First-principles data

- Ba$_{6}$Ag$_{2}$Al in Fmmm: r2SCAN+rVV10 convex hull distance ΔE$_{hull}$ 17 meV/atom, atomization energy per atom 2.76 eV per atom, electronic density of states at the Fermi level N(E$_{F}$) 0.92 per eV per atom, γ$_{band}$ 19.44 mJ/(mol K²), volumetric mass density 4.53 g cm⁻³
- Rb$_{2}$ZrF$_{6}$ in P-3m1: r2SCAN constant-volume heat capacity at 50 K 80.1 J/(mol K), constant-volume heat capacity at 100 K 133.2 J/(mol K), constant-volume heat capacity at 200 K 179.1 J/(mol K), constant-volume heat capacity at 298 K 198.9 J/(mol K), constant-volume heat capacity at 600 K 216.9 J/(mol K), constant-volume heat capacity at 1000 K 221.4 J/(mol K)
- Sr$_{4}$PtO$_{6}$ in R-3c: r2SCAN constant-volume heat capacity at 50 K 46 J/(mol K), constant-volume heat capacity at 100 K 113 J/(mol K), constant-volume heat capacity at 200 K 195 J/(mol K), constant-volume heat capacity at 298 K 230 J/(mol K), constant-volume heat capacity at 600 K 262 J/(mol K), constant-volume heat capacity at 1000 K 270 J/(mol K)
- Cs$_{2}$KCoF$_{6}$ in Immm: r2SCAN+U constant-volume heat capacity at 50 K 81 J/(mol K), constant-volume heat capacity at 100 K 147 J/(mol K), constant-volume heat capacity at 200 K 204 J/(mol K), constant-volume heat capacity at 298 K 226 J/(mol K), constant-volume heat capacity at 600 K 243 J/(mol K), constant-volume heat capacity at 1000 K 247 J/(mol K)
- CuIn$_{2}$S$_{4}$ in I-4: r2SCAN lattice vibrational entropy at 50 K 37.1 J/(mol K), lattice vibrational entropy at 100 K 90.3 J/(mol K), lattice vibrational entropy at 200 K 177.1 J/(mol K), lattice vibrational entropy at 298 K 238.7 J/(mol K), lattice vibrational entropy at 600 K 354.9 J/(mol K), lattice vibrational entropy at 1000 K 443.1 J/(mol K)
- La2Ni4GeP3 in P4mm: r2SCAN, quasi-harmonic to first order, at constant pressure, with the electrons' part, if any r2SCAN-calculated heat capacity Cp at 300 K 244 J/(mol K)
- Ti$_{2}$Co$_{7}$ in Fmmm: r2SCAN convex hull distance ΔE$_{hull}$ 32 meV/atom, atomization energy per atom 4.87 eV per atom, electronic density of states at the Fermi level N(E$_{F}$) 0.85 per eV per atom, γ$_{band}$ 18.09 mJ/(mol K²), volumetric mass density 7.83 g cm⁻³
- CaTi(SO$_{4}$)$_{3}$ in R3c: r2SCAN lattice vibrational entropy at 50 K 26 J/(mol K), lattice vibrational entropy at 100 K 85 J/(mol K), lattice vibrational entropy at 200 K 201 J/(mol K), lattice vibrational entropy at 298 K 298 J/(mol K), lattice vibrational entropy at 600 K 520 J/(mol K), lattice vibrational entropy at 1000 K 714 J/(mol K)
- Ba$_{3}$LaS$_{4}$ in P2/c: r2SCAN+rVV10 convex hull distance ΔE$_{hull}$ 30 meV/atom, atomization energy per atom 5.32 eV per atom, electronic density of states at the Fermi level N(E$_{F}$) 0.30 per eV per atom, γ$_{band}$ 5.60 mJ/(mol K²), volumetric mass density 4.65 g cm⁻³
- tetragonal ZrO$_{2}$: r2SCAN entropy (298.15 K) 54.60 J/(mol K) [expt.: ZrO2 (phase not stated): standard entropy 12.03 cal/(mol K) (298 K)]
- Sr$_{2}$YRh$_{4}$Sb$_{3}$ in P-4m2: r2SCAN convex hull distance ΔE$_{hull}$ 18 meV/atom, atomization energy per atom 4.57 eV per atom, electronic density of states at the Fermi level N(E$_{F}$) 0.49 per eV per atom, γ$_{band}$ 11.5 mJ/(mol K²), volumetric mass density 7.69 g cm⁻³, formation enthalpy with spin-orbit coupling -0.853 eV per atom
- Ca3PI3 in I4132: r2SCAN+rVV10 lattice vibrational entropy at 50 K 44.1 J/(mol K), lattice vibrational entropy at 100 K 113.4 J/(mol K), lattice vibrational entropy at 200 K 213.5 J/(mol K), lattice vibrational entropy at 298 K 278.6 J/(mol K), lattice vibrational entropy at 600 K 397.6 J/(mol K), lattice vibrational entropy at 1000 K 485.8 J/(mol K)
- Sc$_{4}$RhIr$_{3}$ in I4/mmm: r2SCAN convex hull distance ΔE$_{hull}$ 2 meV/atom, atomization energy per atom 6.48 eV per atom, electronic density of states at the Fermi level N(E$_{F}$) 0.24 per eV per atom, γ$_{band}$ 4.40 mJ/(mol K²), volumetric mass density 10.77 g cm⁻³, formation enthalpy with spin-orbit coupling -1.099 eV per atom
- Ti$_{2}$CAs in P6$_{3}$/mmc: PBEsol+DMFT linear specific heat coefficient γ 6.360 mJ/(mol K²)
- CaMg$_{2}$AsP in P3m1: r2SCAN constant-volume heat capacity at 50 K 21.5 J/(mol K), constant-volume heat capacity at 100 K 63.5 J/(mol K), constant-volume heat capacity at 200 K 102.0 J/(mol K), constant-volume heat capacity at 298 K 113.5 J/(mol K), constant-volume heat capacity at 600 K 121.5 J/(mol K), constant-volume heat capacity at 1000 K 123.5 J/(mol K)
- La$_{21}$Mn$_{8}$Sn$_{7}$C$_{12}$ in Fm-3m: r2SCAN convex hull distance ΔE$_{hull}$ 0.0 meV/atom, atomization energy per atom 5.17 eV per atom, electronic density of states at the Fermi level N(E$_{F}$) 0.70 per eV per atom, γ$_{band}$ 78.7 mJ/(mol K²), volumetric mass density 6.24 g cm⁻³, formation enthalpy with spin-orbit coupling -0.537 eV per atom
- SrNi2(PO4)2 in P-1: r2SCAN+U constant-volume heat capacity at 50 K 32 J/(mol K), constant-volume heat capacity at 100 K 94 J/(mol K), constant-volume heat capacity at 200 K 173 J/(mol K), constant-volume heat capacity at 298 K 220 J/(mol K), constant-volume heat capacity at 600 K 285 J/(mol K), constant-volume heat capacity at 1000 K 308 J/(mol K)
- NaI in Fm-3m: r2SCAN+rVV10 lattice vibrational entropy at 50 K 19.2 J/(mol K), lattice vibrational entropy at 100 K 44.0 J/(mol K), lattice vibrational entropy at 200 K 75.4 J/(mol K), lattice vibrational entropy at 298 K 94.6 J/(mol K), lattice vibrational entropy at 600 K 129.0 J/(mol K), lattice vibrational entropy at 1000 K 154.4 J/(mol K) [expt.: standard entropy 98.53 J/(mol K) (298 K)]
- Ru3Rh3Co in R3m, (11-20) surface, 4.0 Å film: PBEsol+DMFT linear specific heat coefficient γ 73.08 mJ/(mol K²)
- RbNi$_{2}$F$_{6}$ in Fd-3m: r2SCAN+U convex hull distance ΔE$_{hull}$ 21 meV/atom, electronic density of states at the Fermi level N(E$_{F}$) 0.16 per eV per atom, γ$_{band}$ 3.42 mJ/(mol K²), volumetric mass density 4.13 g cm⁻³
- Ca$_{2}$Ag$_{4}$InGa$_{3}$ in P-4m2: r2SCAN convex hull distance ΔE$_{hull}$ 74 meV/atom, atomization energy per atom 2.94 eV per atom, electronic density of states at the Fermi level N(E$_{F}$) 0.45 per eV per atom, γ$_{band}$ 10.6 mJ/(mol K²), volumetric mass density 6.50 g cm⁻³
- LaNi2P2 in I4/mmm: PBEsol+DMFT linear specific heat coefficient γ 4.700 mJ/(mol K²) [expt.: Sommerfeld coefficient 7.4 mJ/(mol K²) (at low temperatures, from the heat capacity, on a polycrystal)]
- Sr$_{2}$Ir$_{2}$GaGe in P4mm: r2SCAN convex hull distance ΔE$_{hull}$ 16 meV/atom, atomization energy per atom 4.73 eV per atom, electronic density of states at the Fermi level N(E$_{F}$) 0.49 per eV per atom, γ$_{band}$ 6.90 mJ/(mol K²), volumetric mass density 8.33 g cm⁻³, formation enthalpy with spin-orbit coupling -0.616 eV per atom
- HgAsO$_{3}$ in P-31m: r2SCAN constant-volume heat capacity at 50 K 24.0 J/(mol K), constant-volume heat capacity at 100 K 41.0 J/(mol K), constant-volume heat capacity at 200 K 71.5 J/(mol K), constant-volume heat capacity at 298 K 91.5 J/(mol K), constant-volume heat capacity at 600 K 114.0 J/(mol K), constant-volume heat capacity at 1000 K 120.5 J/(mol K)